Computed values

When Mn2Mo3O8 [P63mc] is calculated with r2SCAN+U, the lattice parameter along the a axis is 5.799 Å and the unit-cell edge length c is 10.303 Å. Experiment gives Mn2Mo3O8 (P63mc) a = 5.798, c = 10.271 Å (single crystal, 300 K, single-crystal X-ray diffraction).

We ran r2SCAN on KUSbO6 [Ima2] and found that its electron DOS mass mde is 23 m_0, its conduction-band effective DOS at 300 K is 2.7e+21 per cm³, its splitting between the lowest and second-lowest conduction bands is 0.00 eV, its mh is 2.5 m_0, its density of states effective mass of holes is 5.0 m_0 and its valence band effective density of states Nv at 300 K is 2.8e+20 per cm³.